LaMg3N3 (P63/mmc) / r2SCAN meta-GGA / D$_{calc}$: 4.21 g cm⁻³ / cohesion energy: 4.37 eV/atom
Ca$_3$Lu$_6$Cu$_5$Si$_5$ (#187) / r2SCAN meta-GGA / maximum local magnetic moment: 0.09 μB / saturation magnetisation μ_0M_s: 0.02 T / modulus of the electron spin polarization P(E$_F$): 2 %
AgNiF$_4$ (#119) / r2SCAN+U / D$_{calc}$: 4.85 g cm⁻³ / energy above the lowest-energy combination of other phases: 126 meV atom⁻¹
Cu$_2$CdBr$_4$ (#82) / r2SCAN meta-GGA / Fröhlich coupling constant for electrons: 1.41 / E$_b$ of the large electron polaron: 22.1 meV / Fröhlich α$_h$: 3.69 / large hole polaron binding energy: 60.3 meV / average LO phonon energy: 15 meV / clamped-ion dielectric constant ε$_∞$ for polaron modeling: 4.37
zirconium disulphide, 2D form, two layers, parallel, S over S / DFT-LDA / interlayer binding energy E$_b$ of the two sheets: 0.110 J/m^2
hexagonal gallium mononitride / DFT (PBE) / cell volume per atom: 12.1 Å3/atom [lab value: volume = 11.52 Å³/atom (diffraction)]
zinc-blende InP (F-43m), at 6 GPa / PET-OMAD-S (machine-learned potential) (remark: without LO-TO splitting) / highest optical phonon frequency at Γ: 328 cm^-1 [lab value: InP (zincblende, F-43m) at ambient pressure: highest zone-centre phonon = 308.2 cm⁻¹ (4.2 K, quoted from earlier work)]
KScH$_2$As$_2$O$_8$ (#15) / r2SCAN+rVV10 / formation energy from the elements: -1.94 eV/atom
SrTh2GeSe3 (Cc) / r2SCAN+rVV10 / shear modulus: 40 GPa / Young's modulus (Y): 101 GPa
Au$_3$TaTe$_4$ (#10) / r2SCAN+rVV10 / cell volume per atom: 27.5 Å3/atom
NaNCO (#160), +2% biaxial strain in the (11-20) plane / vdW-DF / elastic strain energy: 2.639 meV atom⁻¹ / direction-averaged in-plane stress σ$_{ip}$ (positive for tension): 1.369 GPa
La$_3$Si$_2$I$_2$ (#71) / r2SCAN+rVV10, from the Fermi surface / average unscreened plasma frequency: 2.18 eV